First-principles data

compound  space group  theory  remark  result  measured
AlCrO3  R-3, No. 148  r²SCAN+U and HSE06  -  electronic permittivity 4.05; ionic permittivity 6.09; refractive index 2.01; birefringence 0.033; reflectance below the gap 0.113; electronic polarisability 5.49 Å³ per formula unit  -
Ag2NiF4  Pbam, No. 55  hybrid DFT (HSE06)  -  electronic permittivity 3.00; refractive index 1.73; birefringence 0.015; reflectance below the gap 0.072; electronic polarisability 8.62 Å³ per formula unit  -
Pb2HfO4  P42/mbc, No. 135  r²SCANh  -  electronic permittivity 4.52; lowest optical vibration at Γ 36 cm⁻¹; highest vibration at Γ, with the longitudinal shift 661 cm⁻¹  -
tetragonal spinel manganomanganic oxide  -  hybrid DFT (HSE06)  -  electronic permittivity 4.70; refractive index 2.17; birefringence 0.290; reflectance below the gap 0.136; electronic polarisability 10.4 Å³ per formula unit  refractive index 2.46, size of the birefringence 0.31 (hausmannite, at 589 nm)
tetragonal cadmium diphosphide  -  DFT (r2SCAN)  -  electronic permittivity 8.88; ionic permittivity 1.81; refractive index 2.98; birefringence 0.096; reflectance below the gap 0.247; electronic polarisability 12.1 Å³ per formula unit  refractive index 3.422 (single crystal, at 632.8 nm, in the basal plane, 293 K); CdP2 (tetragonal): electronic permittivity 7.7 (single crystal, along c, 300 K, infrared reflectivity oscillator fit)
caesium triborate  P212121, No. 19  DFT (r2SCAN)  -  electronic permittivity 2.44; ionic permittivity 3.40; refractive index 1.56; birefringence 0.043; reflectance below the gap 0.048; electronic polarisability 9.53 Å³ per formula unit  size of the birefringence 0.0608 (single crystal, at 532 nm)
MgAl2Te2Se2  C2, No. 5  hybrid DFT (HSE06)  -  electronic permittivity 5.66; refractive index 2.38; birefringence 0.015; reflectance below the gap 0.167; electronic polarisability 29.1 Å³ per formula unit  -
NaCa4(BO3)3  Ama2  hybrid DFT (HSE06)  -  electronic permittivity 2.86; refractive index 1.69; birefringence 0.042; reflectance below the gap 0.066; electronic polarisability 17.6 Å³ per formula unit  -
Rb2HgSnTe4  I-42m, No. 121  r²SCAN and r²SCAN+rVV10  -  electronic permittivity 7.48; ionic permittivity 3.85; refractive index 2.74; birefringence 0.577; reflectance below the gap 0.216; electronic polarisability 46.8 Å³ per formula unit  -
ZrSnS4  C2/m, No. 12  r²SCAN and r²SCAN+rVV10  -  electronic permittivity 7.96; ionic permittivity 22.7; refractive index 2.82; birefringence 0.823; reflectance below the gap 0.227; electronic polarisability 23.2 Å³ per formula unit  -
caesium hydrogen sulphate  P21/c, No. 14  DFT (r2SCAN)  -  electronic permittivity 2.27; ionic permittivity 3.23; refractive index 1.51; birefringence 0.041; reflectance below the gap 0.041; electronic polarisability 8.18 Å³ per formula unit  -
Sr3Ta2O8  R-3m, No. 166  DFT (r2SCAN)  has imaginary modes  electronic permittivity 3.33; refractive index 1.83; birefringence 0.033; reflectance below the gap 0.085; electronic polarisability 21.4 Å³ per formula unit; highest polar longitudinal frequency 916 cm-1  -
zinc-blende manganese monoselenide  -  r²SCAN and HSE06  -  electronic permittivity 5.39; ionic permittivity 2.43; refractive index 2.32; birefringence 0.000; reflectance below the gap 0.158; electronic polarisability 7.06 Å³ per formula unit  MnSe (Fm-3m): refractive index 2.83 (extrapolated to infinite wavelength); MnSe (α, Fm-3m): electronic permittivity 8 (between 0.1 and 1.0 eV, infrared reflectivity dispersion analysis)
MgSnF4  C2/c, No. 15  hybrid DFT (HSE06)  -  electronic permittivity 2.75; refractive index 1.66; birefringence 0.072; reflectance below the gap 0.061; electronic polarisability 7.32 Å³ per formula unit  -
InBF4  Pnma  DFT (r2SCAN)  -  electronic permittivity 2.49; refractive index 1.58; birefringence 0.004; reflectance below the gap 0.050; electronic polarisability 7.33 Å³ per formula unit; highest polar longitudinal frequency 1143 cm-1  -
silicon dicarbodiimide  Pn-3m, No. 224  hybrid DFT (HSE06)  -  electronic permittivity 2.43; refractive index 1.56; birefringence 0.000; reflectance below the gap 0.048; electronic polarisability 11.3 Å³ per formula unit  -